Calculated properties

## Na2PbPuTe4 (space group P2/m, monoclinic)
r2SCAN+rVV10 results
density-of-states mass of conduction electrons: 9.1 m_0
effective density of states in the conduction band at 300 K: 6.9e+20 per cm³
energy offset of the next same-spin conduction band: 0.01 eV
effective mass (holes): 0.62 m_0
hole density-of-states effective mass: 0.77 m_0
valence-band effective DOS at 300 K: 1.7e+19 per cm³

## Cmcm ScGe2(010) on C2/c VS4(11-1)
r2SCAN+rVV10 results
shortest nearest-neighbor distance across the interface: 2.37 Å
interface dipole: -1.62 eV

## ZnInGeAs3 (space group Cm), Ge vacancy, in the growth that favours it most
r2SCAN+rVV10 with HSE06 band edges results
formation energy ΔEf with the Fermi level at the center of the bandgap: 1.84 eV

## AgPSe (space group Pnma, orthorhombic)
PBEsol results
volume: 22 Å³ per atom

## RaMnF4 (space group Cmc21, orthorhombic)
r2SCAN+U results
average electron effective mass: 0.48 m_0

## Hf2Sn3S10 (space group P-3m1), +3.6% shear strain between [11-20] and [0001]
MACE-MPA-0+D3(BJ) (machine-learned potential) results
remark: without LO-TO splitting
highest optical phonon frequency at Γ: 351 1/cm

## LaRh6Ge4 (space group P-6m2, hexagonal), (20-21) surface plane, terminated by RhGe over Rh and, on the other side, terminated by Ge over 2 Ge
r²SCAN results
average surface formation energy: 1.61 J/m²
average isotropic surface stress (positive = tensile): 2.0 N/m

## CaY4Mg3Al4Hf4O24 (space group I-4, tetragonal)
r²SCAN results
formation energy: -3.5 eV/atom

## Ba4MgSi2N6 (space group Fddd, orthorhombic)
r²SCAN results
average electron effective mass: 0.84 m_0

## Sr2Pd3Bi2 (space group C2/m, monoclinic)
r2SCAN+rVV10 results
N(EF): 0.44 per eV per atom

## Cs2RbTaTe4 (space group I-42m, tetragonal)
r2SCAN+rVV10 results
absolute value of eQV_zz/h at the rubidium nucleus: 18.6 MHz
maximum rubidium nuclear quadrupole resonance (NQR) frequency: 9.31 MHz
electric field gradient Vzz at Ta: 0.32 ×10²¹ V/m²
Ta quadrupolar asymmetry parameter ηQ: 0.00
absolute value of eQV_zz/h at the tantalum nucleus: 24.8 MHz
maximum tantalum nuclear quadrupole resonance (NQR) frequency: 5.31 MHz

## ZnPdF4 (space group C2/c, monoclinic)
r²SCAN results
largest sphere-integrated spin magnetic moment: 1.43 μ_B

## PbZrO4 (space group I41md, tetragonal), hole carriers
HSE06 + SOC results
peak τ-scaled power factor σS²/τ at 300 K: 5.3 ×10¹⁰ W/(m K² s)
peak τ-scaled power factor σS²/τ at 600 K: 16 ×10¹⁰ W/(m K² s)
peak τ-scaled power factor σS²/τ at 900 K: 32 ×10¹⁰ W/(m K² s)

## Ti3Pd4As4 (space group Pm, monoclinic)
r²SCAN results
first-neighbor distance r(Pd–As): 2.43 Å
first-neighbor distance r(Ti–As): 2.54 Å

## BiSb3S4TeSe (space group Cm, monoclinic)
r2SCAN+D3(BJ) results
average electron effective mass: 0.42 m_0

## C16H11F3N2O3 (space group P-1, triclinic)
r2SCAN+rVV10 shifted to the HSE06 gap results
n(589 nm) at 49° from the a axis: 1.61
n(589 nm) at 36° from the b axis: 2.00
refractive index at 21° from [001] at a wavelength of 589 nm: 2.07

## barium metatantalate (space group P4/mmm, tetragonal)
GAM results
remark: without LO-TO splitting
highest optical phonon frequency at Γ: 836 1/cm

## sodium ozonide (space group Imm2, orthorhombic)
r²SCAN results
hole mass along the b-axis: 13 m_0
a-axis hole effective mass: 24 m_0
hole effective mass along [001]: 42 m_0

## Ti3CrGa2C2 (space group P3m1)
r²SCAN results
bulk modulus K: 145 GPa

## Ca7Sb3O2 (space group I4/mmm, tetragonal)
r²SCAN results
calculated band gap: 0.0 eV

## KNaTeBr4Cl2 (space group C2, monoclinic)
PBEsol results
calculated minimum direct band gap: 2.713 eV

## CrFe5Zn2 (space group I4/mmm, tetragonal)
r²SCAN results
remark: doubtful: it relaxed to a cell whose proportions differ from the given one's by over 8%
calculated band gap: 0.0 eV

## ZrTiMnIr (space group F-43m, cubic)
r²SCAN results
free-carrier plasma energy without interband screening: 2.97 eV
lowest plasmon energy: 14.05 eV
percentage of solar radiation absorbed by an opaque slab: 42 %
luminous transmittance of a 10 nm thick film: 10 %
average imaginary part of the interband relative permittivity (800–2500 nm): 25

## Na4CdP2 (space group R-3m)
r2SCAN+rVV10 results
mean onsite force constant of the sodium atoms: 34 N/m
mean onsite force constant of the cadmium atoms: 114 N/m
mean onsite force constant of the phosphorus atoms: 100 N/m

## TiS3 (space group P21/m)
r²SCAN results
calculated band gap: 0.5 eV
experiment: band gap 0.9 eV (77 K, photocurrent spectroscopy)

## PaZrCo2 (space group Amm2, orthorhombic)
r²SCAN results
N(EF): 0.73 per eV per atom

## FePSe (space group Pmn21, orthorhombic)
r²SCAN results
PDOS(EF) of iron 3d orbitals per eV per atom of Fe: 0.13
PDOS(EF) of phosphorus 3p orbitals per eV per atom of P: 0.044
PDOS(EF) of selenium 4p orbitals per eV per atom of Se: 0.12

## Si2ON2 (space group Cmc21), Ru on Si's site
r2SCAN with HSE06 band edges results
(+2/+1) double donor level above the valence band: 0.22 eV
(+2/+1) double donor level below the conduction band: 6.38 eV
(+1/0) donor level above the valence band: 1.76 eV
(+1/0) donor level below the conduction band: 4.84 eV
(0/−1) acceptor level above the valence band: 3.75 eV
(0/−1) acceptor level below the conduction band: 2.85 eV

## podlesnoite (BaCa2(CO3)2F2), hole carriers
HSE06 + SOC results
thermopower S with 1e+18 carriers/cm³ at 600 K: 788 uV/K
thermopower S with 1e+19 carriers/cm³ at 600 K: 590 uV/K
thermopower S with 1e+20 carriers/cm³ at 600 K: 392 uV/K
thermopower S with 1e+21 carriers/cm³ at 600 K: 196 uV/K

## Sc4PdCu2Ga (space group R-3m, rhombohedral)
r²SCAN results
calculated band gap: 0.0 eV

## Co3CuAl3 (space group R3m, rhombohedral), -1.5% [0001] uniaxial strain
GAM results
density of states within about 0.2 eV of the Fermi energy: 0.685 states/eV per atom
spin polarization near EF: -53.94 %
largest single-site spin moment (m_max): 1.889 μ_B

## CoZn3 (space group I4/mmm, tetragonal)
r²SCAN results
maximum on-site magnetic moment: 1.29 μ_B
magnetisation μ0M: 0.24 T
magnitude of the spin polarization at the Fermi level: 52 %
ferromagnetic stabilization energy relative to the lowest competing magnetic order: 10.7 meV per magnetic atom